Calculated properties

| Crystal | Space group | System | Method | Remark | Result | measured |
|---|---|---|---|---|---|---|
| MnCo₃ | P4/mmm | - | r²SCAN | - | μ_0M_s 2.29 T; spin polarization of the density of states at the Fermi level -34 % | Co0.75Mn0.25 (alloy, Fm-3m): saturation moment per atom = 0.5 μB (magnetisation) |
| C₁₄H₁₄N₄O₃ | P1̄ | - | r2SCAN+rVV10 | - | N 2p orbital occupancy per atom 2.8; occupied N 2p band center relative to the valence band maximum -6.09 eV | - |
| tetrapalladium sulfide (Pd₄S) | P4̄2₁c | (001) facet, outermost layer S, subsurface 2 Pd and, on the other side, outermost layer 2 Pd, subsurface 2 Pd | r²SCAN | - | average surface energy of the two slab faces 1.28 J/m2; isotropic part of the mean tensile surface stress 1.1 N/m | - |
| YRu₂RhGa₄ | R3̄m | - | r²SCAN | - | ρλ along the worst axis 51.9 ×10⁻¹⁶ Ω m² | - |
| Bi₆GeTe₁₀ | R3̄m | - | r2SCAN+rVV10 | - | E_above_hull 7 meV atom⁻¹; E_coh 2.85 eV/atom; theoretical density 7.49 g cm⁻³; formation enthalpy with spin-orbit coupling -0.170 eV/atom | density = 7.769 g/cm³ (trigonal, from X-ray cell), formation enthalpy = -312.8 kJ/mol, or -0.1907 eV/atom (powder, 298 K, EMF of concentration cells) |
| Zn₂MoO₄(TeO₃) | P2₁ | fluorine on the oxygen site (F_O), under growth conditions most conducive to the defect, on the 2a site at (0.25, 0.99, 0.05) | r2SCAN with HSE06 band edges | further charges may be stable | formation energy with the Fermi level at midgap 0.10 eV | - |
| Ba₂Sr₂SnS₅ | P1 | P1 ordering, 56% unlike pairs | r²SCAN | doubtful | average electron effective mass 0.46 mₑ | - |
| Sc₅Si₂S₃ | C2/m | spin-orbit: if heavy | phonons alone in r2SCAN, at 300 K | - | electron-phonon resistivity ρe-ph at room temperature 19.23 μΩ-cm; r2SCAN electron mean free path at room temperature, including any spin-orbit correction 14.5 nm | - |
| Mo₃NiB₃ | Cmcm | - | r²SCAN | - | ρλ along the worst axis 15.5 ×10⁻¹⁶ Ω m² | - |
| Mg₂Pd₅Te | Pbam | - | r²SCAN | - | ΔHf -0.56 eV/atom | - |
| Ni(BrO₄)₂·6H₂O | P3̄ | - | r2SCAN+rVV10 | - | K0 25 GPa | - |
| Ag3Au3In | Cm | - | r²SCAN | - | ΔHf -0.09 eV/atom | - |
| W₅TaNi₂ | P4̄m2 | - | r²SCAN | - | theoretical density 17.01 g cm⁻³; mean NN distance 2.528 Å; a 4.912 Å; c lattice constant 4.926 Å; Ta-site bond length averaged over the 14 nearest neighbours 2.861 Å | - |
| amorphous Al74Si26 oxide | - | - | r²SCAN | a learned potential made the glass | εs 6.946 | - |
| K₂GeSe₃ | P1̄ | vacant selenium site (Va_Se), on the 2i (0.37, 0.81, 0.92) site | r2SCAN+rVV10 with HSE06 band edges | further charges may be stable | number of unpaired electrons in the +2 charge state 0.00; number of unpaired electrons in the +1 charge state 1; number of unpaired electrons in the 0 charge state 0.00 | - |
| Cs₂Sb₃Te₆ | C2/m | (112̄) facet | r2SCAN+rVV10 | - | surface energy γ 0.27 J/m2 | - |
| Sb17S27 | P1 | (010) surface, ending in Sb3S3 over 4 S and, on the other side, ending in Sb over S and S | r2SCAN+rVV10 | - | average surface energy of the two slab faces 0.25 J/m2; isotropic part of the mean tensile surface stress 0.1 N/m | - |
| BaMgAg₂ | R3̄m | - | PBEsol | without LO-TO splitting | ω_max(Γ) 242 cm^-1 | - |
| ordered In₀.₁₂₅Ga₀.₈₇₅N | Cm | nitrogen self-interstitial (Nᵢ) | r2SCAN with HSE06 band edges | - | (+3/+2) level's depth below the conduction band minimum 2.61 eV; (0/-1) level relative to the valence band maximum 2.44 eV; (0/-1) level's depth below the conduction band minimum 0.26 eV | - |
| CaCu2S2 | P-3m1 | - | HSE12s | - | calculated energy gap 2.64 eV | - |
| SiAs₄Te₇ | P3̄m1 | positive charge carriers (holes) | HSE06+SOC | - | thermoelectric power at 900 K and a carrier density of 1e+21 cm⁻³ 50 μV K⁻¹ | - |
| strontium zirconium trioxide (SrZrO₃) | R3̄c | - | r²SCAN | - | ΔHf -3.58 eV/atom | SrZrO3 (Pnma): formation enthalpy = -1767.3 kJ/mol (298 K) |
| Fr2VOF5 | I4mm | N substituting for O, 1 in 4 | r²SCAN | - | net spin magnetization integrated over the cell 1 μB | - |
| MgAgIn₂ | I4/mmm | - | r²SCAN | - | net magnetic moment μ 0.00 Bohr magnetons per atom | - |